BiCrGeO6 (space group P4_2nm) was studied in r2SCAN+U, where its average phonon frequency of the Bi atoms equals 162 cm-1, its average phonon frequency of the Cr atoms equals 315 cm-1, its average phonon frequency of the Ge atoms equals 263 cm-1 and its average phonon frequency of the O atoms equals 466 cm-1.

Within r2SCAN, Ba2ZnO2Br2 (space group C2/m) is found to have a lowest Γ-point phonon frequency excluding acoustic modes (imaginary reported as negative) of 59.92 cm-1, a mean high-frequency relative permittivity of 3.519 and a zero-frequency electronic refractive index (directional average) of 1.876.

Within HSE06, a carbon substitutional on arsenic in CuAu-ordered AsGa2P is found to have an acceptor ionization energy (0/-) of 0.03 eV and a transition level ε(0/-) measured down from the CBM of 1.86 eV.

Within r2SCAN+rVV10, C17H14N4OS (space group P-1) is found to have a conduction-band effective mass of 3.80 mₑ.

AlHKP (space group P6_3mc) was studied in r2SCAN, where its E_form equals -0.63 eV atom⁻¹.

Within r2SCAN, CaCu2EuSb2 (space group P-3m1) is found to have an antimony 5s band centre (filled states only, Fermi level at zero) of -10.09 eV, a n(Sb 5p) per atom summed over filled states of 4.3 and an antimony 5p band centre (filled states only, Fermi level at zero) of -3.10 eV.

Within r2SCAN+U+rVV10, Cl8Cu2KTe (space group P-1) is found to have a mean atoms-in-molecules (AIM) basin volume for K of 22.1 Å³, a mean atoms-in-molecules (AIM) basin volume for Cu of 13.7 Å³, a mean atoms-in-molecules (AIM) basin volume for Te of 17.2 Å³ and a mean atoms-in-molecules (AIM) basin volume for Cl of 30.2 Å³.

the tetragonal BiOBr(001)/tetragonal NdSF(001) interface, lattice match 2 was studied in r2SCAN+rVV10 with HSE06 band edges (remark: 4f levels left out), where its VBM of BiOBr relative to NdSF equals -0.981 eV and its CBM of BiOBr relative to NdSF equals -0.240 eV.

Hg2Sb2O7 (space group Fd-3m) was studied in r2SCAN, where its Pugh's ductility index (B/G) equals 2.19, its longitudinal elastic wave velocity (v_l) equals 5.65 km/s, its shear sound velocity equals 3.01 km/s, its average elastic wave velocity v_m equals 3.36 km/s, its Debye temperature equals 429 K and its minimal lattice thermal conductivity (k_min) equals 1.2 W m-1 K-1.

Within r2SCAN, CrRu (space group Cmmm) is found to have a V_zz at the Cr nucleus of -2.78 ×10²¹ V/m², a Cr quadrupolar asymmetry parameter η_Q of 0.24, an absolute value of the nuclear quadrupole coupling constant of chromium of 10.1 MHz, a highest zero-field quadrupole resonance frequency of the Cr nuclei of 5.08 MHz, a V_zz at the Ru nucleus of 2.15 ×10²¹ V/m² and a Ru quadrupolar asymmetry parameter η_Q of 0.23.

AuLa3O (space group Pnma) was studied in r2SCAN, where its K_0 equals 69 GPa.

Within PBEsol, ScTaP2 (space group R-3m) (on the lattice of ScZrP2) is found to have a basal-plane ρλ of 14.30 10⁻¹⁶ Ω m² and an out-of-plane (c-axis) ρλ product of 22.32 10⁻¹⁶ Ω m².

Within HSE06, an oxygen-site vacancy in As2H4NO7Sc (space group P2_1/c) (4e Wyckoff site, (x, y, z) = (0.01, 0.52, 0.27)) (remark: further charges may be stable; The perfect crystal gains by a distortion that a defect or a carrier set off in another calculation, so it is probably unstable at 0 K, and these numbers are for the undistorted form) is found to have a transition level ε(2+/0) measured from the VBM of 2.29 eV and a transition level ε(2+/0) measured down from the CBM of 3.60 eV.

As measured, unstrained Sn (I41/amd) has a band gap of 0 eV (a metal, no gap). Within r2SCAN-L, beta-Sn (space group I41/amd) (+1% uniaxial strain along [001], other dimensions held) is found to have a computed bandgap of 0.00 eV.

the interface of Hg0.125Zn0.875S0.3125Se0.6875 with Cd0.5625Zn0.4375S, strained to Cd0.5625Zn0.4375S (001) was studied in HSE06 + spin-orbit coupling, where its CBM of Cd0.5625Zn0.4375S relative to Hg0.125Zn0.875S0.3125Se0.6875 equals -0.155 eV, its VBM of Hg0.125Zn0.875S0.3125Se0.6875 relative to Cd0.5625Zn0.4375S equals 0.631 eV, its computed band gap of Hg0.125Zn0.875S0.3125Se0.6875 equals 2.036 eV and its computed band gap of Cd0.5625Zn0.4375S equals 2.512 eV.

Within HSE06, a fluorine substitutional on selenium in AlCuSeTe (space group Cc) (remark: further charges may be stable) is found to have a transition level ε(+/-) measured from the VBM of 1.40 eV and a transition level ε(+/-) measured down from the CBM of 0.76 eV.